At the DFT (PBEsol) level, LaPt4Ag in F-43m shows a density of states within about 0.4 eV of the Fermi energy of 0.576 states/eV per atom.
At the WC level, TiMoGe4 in C2/m (on the lattice of VMoGe4) shows a density of states within about 0.2 eV of the Fermi energy of 0.350 states/eV per atom.
At the revM06 level, Sr2MgSe3 in Immm (on the lattice of Ca2MgSe3) shows a photon energy at which the absorption coefficient reaches 10 μm⁻¹ of 5.337 eV, a reflectivity at 589 nm of 13.79 %, a refractive index at 589 nm of 2.182, a k (589 nm) of 0.000, a refractive index at 193 nm of 3.045 and a k (193 nm) of 1.082.
At the r2SCAN+U level, CrW3(PO4)6 in P1 shows a Cr spin moment magnitude (with SOC) of 2.42 μB, a W spin moment magnitude (with SOC) of 0.42 μB and a net spin magnetic moment including spin–orbit interaction of 0.13 μB per formula unit.
At the PET-OMAD-S (machine-learned potential) level, MoNb2Ta2P5 in P-6m2 (P-6m2 order with 20% unlike pairs) shows an E_f of -0.99 eV/atom.
According to DFT (r2SCAN), Ni4TiHf2Sb4 in I-42m has an electron band mass of 0.94 m_e.
According to DFT (r2SCAN), VY2B6 in P6/mmm has a C_abs/V of a small sphere in water (400–700 nm) of 14 μm²/μm³ and a C_abs/V of a small sphere in water (700–1350 nm) of 4.8 μm²/μm³.
According to r2SCAN+rVV10 with HSE06 band edges, an I-on-Se substitution in γ-gallium(II) selenide (site 3a at 0 0 0.29) has a free-to-bound emission linewidth at 300 K (hole capture in charge state 0) of 0.47 eV.
At the r2SCAN+rVV10 level, ZnMg2S3 in Cc shows a mean atomic volume of 21.4 A^3/atom.
According to r2SCAN+rVV10, Ag2Sm5Sb in I4/mcm has a shear modulus G of 22 GPa and a Young's modulus E of 58 GPa.
At the DFT (r2SCAN) level, In4ZnMg2Sr in R-3m shows an electric field gradient (EFG) Vzz at strontium nuclei of -1.15 ×10²¹ V/m², an EFG asymmetry (Sr) of 0.00, a Sr quadrupolar coupling magnitude of 8.44 MHz, a max. NQR freq. (Sr) of 1.41 MHz, an electric field gradient (EFG) Vzz at magnesium nuclei of 0.70 ×10²¹ V/m² and an EFG asymmetry (Mg) of 0.00.
According to PBEsol+DMFT, a neutral Co vacancy in inverse Heusler Fe2CoSi in F-43m (32-atom cell) has a maximum dynamically screened moment of a d shell in the paramagnetic state of 2.406 μB and an instantaneous d-shell moment (maximum over sites) of 2.659 μB.
At the DFT (r2SCAN) level, GaCuCl4 in P-42c (remark: signs depend on the cell's orientation) shows a nonlinear optical coefficient d14 of -0.28 pm/V.
At the rVV10 level, Zn4TeSe3 in R-3m shows a mean atomic volume of 25.1 A^3/atom.
At the MS2 level, OsTaLiSi in F-43m shows a mean atomic volume of 13.6 A^3/atom.
At the DFT (r2SCAN) level, Mn2EuGeN in Cmcm shows a μ_Eu of 6.54 μB and a μ_N of -0.09 μB.
According to optPBE-vdW, RuNb in P4/mmm has a mean atomic volume of 16.1 A^3/atom. Experiment gives RuNb (P4/mmm) a volume of 15.88 Å³/atom (diffraction).
According to DFT (r2SCAN), Bi2PtPd3 in Immm has a mean Bader basin volume V_Bader of Pd of 17.4 Å^3, a mean Bader basin volume V_Bader of Pt of 18.7 Å^3 and a mean Bader basin volume V_Bader of Bi of 22.2 Å^3.
At the r2SCAN+rVV10 level, a MAX-phase Ti2AlN (0001)/cubic InAs (111)A stack shows a d_min (film–substrate) of 2.59 Å and an interface dipole Δ of 0.76 eV.
According to DFT (r2SCAN), PtIrFe2 in I4/mmm has an elastic modulus c11 of 322 GPa, an elastic modulus c12 of 174 GPa, an elastic modulus c13 of 197 GPa, an elastic modulus c33 of 332 GPa, an elastic modulus c44 of 144 GPa and an elastic modulus c66 of 167 GPa.
According to r2SCAN+U, Na2NpVO6 in C2/m has an O 2p PDOS per atom integrated over occupied states of 4.7 and an occupied O 2p band center relative to the valence band maximum of -3.08 eV.
At the r2SCAN+D3(BJ) level, Al2NP in Pmma (remark: doubtful: the cells may differ in a second way, such as a distortion that only some of them made, so their differences needn't come from the stated change) shows an electron band mass of 0.53 m_e.
According to DFT (r2SCAN), TaCu3Te2S2 in Cmm2 has a root-mean-square displacement of copper atoms along a at 298 K of 0.114 Å, a u_rms(Cu) along b at 298 K of 0.123 Å, a u_rms,∥c(Cu, 298 K) of 0.119 Å, a root-mean-square displacement of tantalum atoms along a at 298 K of 0.077 Å, a u_rms(Ta) along b at 298 K of 0.083 Å and a u_rms,∥c(Ta, 298 K) of 0.082 Å.
At the MACE-MPA-0 (machine-learned potential) level, AuNb in Cmme shows a frequency of the lowest Γ-point optical mode (negative values denote imaginary frequencies) of 37.91 cm^-1.